compound & space group & system & lab value & method & remark & result \\
\hline
cubic KTaO$_{3}$ & - & - & volume = 12.69 Å³/atom (298 K, diffraction) & r²SCAN & - & average volume per atom 12.8 A^3/atom \\
trigonal HfSiC$_{2}$ & P3m1 & - & - & SevenNet-l3i5+D3(BJ) (machine-learned potential) & - & wavenumber of the lowest-lying optical phonon at the Brillouin zone centre (negative if imaginary) 138.7 cm⁻¹ \\
orthorhombic BaNiAs & Cmce & (100) face, spin polarization neglected & - & r²SCAN & - & E$_{surf}$ 0.61 J m-2 \\
tetragonal W$_{2}$RhAl$_{5}$ & P4/mmm & - & - & GGA-PBE & - & average volume per atom 15.2 A^3/atom \\
hexagonal NiAg$_{3}$ & P$\bar{6}$m2 & - & - & GGA-PBE & - & near-Fermi-level density of states (DOS, window half-width ≈ 0.2 eV) 0.568 states/eV per atom; mean magnitude of the group velocity on the Fermi surface 5.399 10⁵ m/s \\
rhombohedral CuGaS$_{2}$ & R$\bar{3}$m & - & CuGaS2 (chalcopyrite, I-42d): band gap = 2.43 eV (300 K) & MS2 & - & calculated energy band gap 0.82 eV \\
tetragonal KInS$_{2}$ & P4$_{1}$2$_{1}$2 & - & - & r²SCAN & - & formation enthalpy -1.13 eV/atom \\
Zn zeolitic imidazolate framework (position 2: H, positions 4 and 5: Br) & - & - & - & our DFT code (PBE-D3) & - & RI 1.501; ε$_{static}$ 2.56; largest cavity diameter (LCD) 8.25 Å \\
CsTiBr4 & Cmcm & - & - & r²SCAN+U+rVV10 & - & largest site-resolved magnetic moment 0.88 Bohr magnetons; saturation magnetisation μ_0M_s 0.00 T; energy advantage of parallel spin alignment over the best alternative arrangement -10 meV per magnetic atom \\
trigonal SrAlSiH & P3m1 & (0001) in-plane biaxial strain of -1.5% & - & GGA-PBEsol & - & lattice strain Δd/d$_{0}$ of the (0001) planes 1.281 % \\
Na2EuHg2 & P-3m1 & - & - & GGA-PBE & - & average volume per atom 32.1 A^3/atom \\
delafossite AgScO$_{2}$ & R$\bar{3}$m & - & optical gap = 3.8 eV (powder, diffuse reflectance) & HSE & - & calculated energy band gap 3.51 eV \\
cubic Zn$_{3}$CdTe$_{4}$ & P$\bar{4}$3m & - & - & GGA-PBEsol & - & mass per unit volume 5.761 g/cm3; average nearest-neighbor distance 2.660 Å; length of lattice vector a 6.180 Å; average nearest-neighbor distance around Cd (CN = 4) 2.780 Å; average nearest-neighbor distance around Zn (CN = 4) 2.643 Å \\
orthorhombic PdBe$_{3}$B$_{2}$ & Imm2 & - & - & r²SCAN & - & mass per unit volume 5.09 g/cm3; atomisation energy per atom 4.57 eV/atom; DOS at E$_{F}$ 0.03 per eV per atom \\
tetragonal EuClF & P4/nmm & - & - & r²SCAN+rVV10 & - & formation enthalpy -3.58 eV/atom \\
CaSc3Zn8 & Pmmm & - & - & r²SCAN+rVV10 & - & calculated energy band gap 0.00 eV \\
rock-salt HfC & - & (001)-plane biaxial strain: +2%, cell clamped out of plane & - & r²SCAN & - & near-Fermi-level density of states (DOS, window half-width ≈ 0.2 eV) 0.121 states/eV per atom; strain energy E$_{s}$ 18.25 meV atom⁻¹; ⟨σ$_{∥}$⟩ (tension positive) 11.12 GPa \\
hexagonal CaRh$_{6}$Sb$_{4}$ & P$\bar{6}$m2 & - & - & PBEsol with the coupling to phonons & - & γ 15.75 mJ/(mol K²) \\
2H-LiNbSe$_{2}$ & P6$_{3}$/mmc & - & - & HSE & - & calculated direct gap E$_{g}$^dir 1.66 eV \\
trigonal ThHf$_{2}$O$_{6}$ & P$\bar{3}$1m & N$_\text{O}$ defect, 5.56% N substitution & - & GGA-PBEsol & - & total spin moment per cell 1 Bohr magnetons; largest atomic spin magnetic moment 0.595 Bohr magnetons \\
alpha-alane (AlH$_{3}$) & - & - & AlH3 (Pnnm): volume = 9.52 Å³/atom (293 K, diffraction) & GGA-PBEsol & - & average volume per atom 8.0 A^3/atom \\
perite PbBiO$_{2}$Cl & - & - & optical gap = 2.45 eV (at an unstated temperature, by diffuse reflectance, on a powder) & HSE & - & calculated energy band gap 3.00 eV \\
Ge, doped with 10^20.15 cm⁻³ Ga, grown at 900 °C & - & - & - & VASP (PBEsol) & - & log₁₀(p/cm⁻³) 20.15; log10 concentration at the solubility limit (at./cm³) 20.96 \\
NdSmN2 & R-3m & - & - & HSE & 4f levels left out & calculated direct gap E$_{g}$^dir 0.72 eV \\